Calculated properties

Mg2Ga2Se2S3 in #164 by r2SCAN+rVV10 => valence-band hole effective mass within the ab plane 1.5 m_e
Cu4Al in P213 by HSE06 + spin-orbit coupling => Seebeck coefficient at zero doping and 300 K with 1/τ(E) ∝ DOS(E) -21 μV/K, Seebeck coefficient at zero doping and 600 K with 1/τ(E) ∝ DOS(E) -31 μV/K, Seebeck coefficient at zero doping and 900 K with 1/τ(E) ∝ DOS(E) -32 μV/K
Sr7Mn4O13 in #14 by r2SCAN+U => effective hole mass along the crystallographic c axis 16 m_e
kesterite Ag2ZnSiSe4, free holes by HSE06 + spin-orbit coupling => Seebeck coefficient α for a doping density of 1e+18/cm³ at 600 K 724 μV/K, Seebeck coefficient α for a doping density of 1e+19/cm³ at 600 K 526 μV/K, Seebeck coefficient α for a doping density of 1e+20/cm³ at 600 K 332 μV/K, Seebeck coefficient α for a doping density of 1e+21/cm³ at 600 K 155 μV/K
Ti2ZnN in #63 by DFT-r2SCAN => average Bader charge of Ti 1.38 e, average Bader charge of Zn -0.83 e, average Bader charge of N -1.92 e
Mg4ZnGa in #166 by DFT-r2SCAN => formation energy from the elements -0.03 eV atom⁻¹
MgNiGe in #62 by DFT-r2SCAN => ε_2^inter(0.5 eV) 45, ε_2^inter(0.75 eV) 46, ε_2^inter(1 eV) 46, ε_2^inter(1.25 eV) 33, ε_2^inter(1.5 eV) 22, ε_2^inter(2 eV) 14
Ba3CrNb2O9 in #164, T/K = 300 by r2SCAN+U => cubic-to-harmonic force ratio in percent at classical thermal displacements 14, 100 × τ_4ph⁻¹/τ_total⁻¹ for heat-carrying modes 3, 100 × κ_C/(κ_P + κ_C) 5
Tl2AgI3 in #148 by r2SCAN+rVV10 => ratio of bulk modulus to shear modulus 2.49, longitudinal speed of sound 2.18 km s⁻¹, transverse sound velocity 1.12 km s⁻¹, average elastic wave velocity v_m 1.25 km s⁻¹, θ_Debye 115 K, κ_ph,min 0.23 W/m·K; vs measured: longitudinal speed of sound 2.169 km/s (polycrystal, 96% dense, 300 K, pulse-echo), transverse speed of sound 1.138 km/s (polycrystal, 96% dense, 300 K, pulse-echo)
K2In3GaBr6 in #12 by r2SCAN+rVV10 => Ga–Br nearest-neighbor distance 3.08 Å, K–Br nearest-neighbor distance 3.21 Å, In–Br nearest-neighbor distance 3.24 Å
CaRh6Si3As in P-6m2 by DFT-r2SCAN => worst-axis resistivity scaling figure of merit ρ_0 × λ 21.0 ×10⁻¹⁶ Ω m²
orthorhombic ruthenium diantimonide (101)/M'-GdTaO4 (11-1) interface by r2SCAN+rVV10 => work of separation per unit area 0.73 J/m2, shortest interatomic distance across the interface 2.18 Å, dipole potential step across the interface 0.28 eV
CrSi2 (chromium disilicide) in #139 by DFT (LDA) => lowest Γ-point phonon frequency excluding acoustic modes (imaginary reported as negative) 317.7 1/cm
LiScHfS4 in Imma by r2SCAN shifted to the HSE06 gap => a-axis refractive index at 589 nm 2.80, b-axis refractive index at 589 nm 2.66, n_c(589 nm) 2.72
Y4RuPt3 in #123 by DFT-r2SCAN => spectral extent of optical hyperbolicity 0.00 eV, mean ε2 over 800–2500 nm (interband only, no Drude term) 30
BaMn2Sb2 in I4/mmm by MS2 => formation energy from the elements -0.52 eV atom⁻¹
Au3Pt on top of amorphous alumina by DFT-r2SCAN (remark: a learned potential made the glass; this method failed a lab check: effective work function on HfO₂) => WF_eff 5.20 eV
Cs2LiSb in #216 by DFT-PBEsol => lowest Γ-point phonon frequency excluding acoustic modes (imaginary reported as negative) 64.55 1/cm, linear birefringence (e-ray index minus o-ray index) 0.000
MgZrAs2 in #141 by DFT-r2SCAN => bulk elastic modulus 88 GPa
Er3CuSiS7 in #173 by DFT-r2SCAN => max. polar LO freq. 572 1/cm
(310)-oriented G-phase MnAl12 surface, outermost layer Al, subsurface 2 Al by DFT-r2SCAN => work function Φ 4.17 eV
C34H28O2 in #2 by DFT-HSE06 => theoretical band-gap energy 3.97 eV
La2AuC2 in #15 by DFT-r2SCAN (remark: elastically unstable) => theoretical density 7.58 g cm⁻³
Tl2SrFe3F12 in #12 by r2SCAN+U => E_hull 17 meV per atom, theoretical density 5.30 g cm⁻³, energy of formation including the spin-orbit interaction -2.727 eV atom⁻¹
FrAlF4·2H2O in #15 by DFT-r2SCAN => E_hull 0.0 meV per atom, theoretical density 4.14 g cm⁻³, energy of formation including the spin-orbit interaction -2.340 eV atom⁻¹
tantalum nitride (10-11) (P-62m) on a cubic SiGe (110) substrate by r2SCAN+rVV10 with HSE06 band edges (remark: this method failed a lab check: a barrier's change between two metals on one substrate) => Schottky barrier to the conduction band 0.53 eV, Schottky barrier to the valence band 0.48 eV
Pd4Pt4Zn in #139 by DFT-r2SCAN => EFG tensor eigenvalue V_zz for Pd 2.25 ×10²¹ V/m², Pd-site field-gradient asymmetry parameter 0.94, abs(C_Q) for Pd 35.9 MHz, highest-frequency Pd NQR line 9.59 MHz, EFG tensor eigenvalue V_zz for Zn -0.85 ×10²¹ V/m², Zn-site field-gradient asymmetry parameter 0.00
Li2ScBr5 in #8 by r2SCAN+rVV10 => theoretical smallest direct gap 3.77 eV
CsCeSnSe3 in #11 by r2SCAN+rVV10 => average Bader charge of Cs 0.80 e, average Bader charge of Ce 1.80 e, average Bader charge of Sn 0.72 e, average Bader charge of Se -1.11 e
GaP (gallium phosphide), oxygen–oxygen complex (OP–OP) by DFT-HSE06 => complex binding energy ((O_P-O_P)^{2+} from O_P^{+} + O_P^{+}, isolated defects minus complex) 0.00 eV, complex binding energy ((O_P-O_P)^{2-} from O_P^{-} + O_P^{-}, isolated defects minus complex) 0.26 eV
Ni2PdS4 in #65, at p = 3 GPa by DFT-PBEsol => V/N 14.5 Å³ per atom
Sr4RhAg3 in #166 by LAK (remark: doubtful: it includes the strain energy of another functional's geometry) => formation energy from the elements -0.20 eV atom⁻¹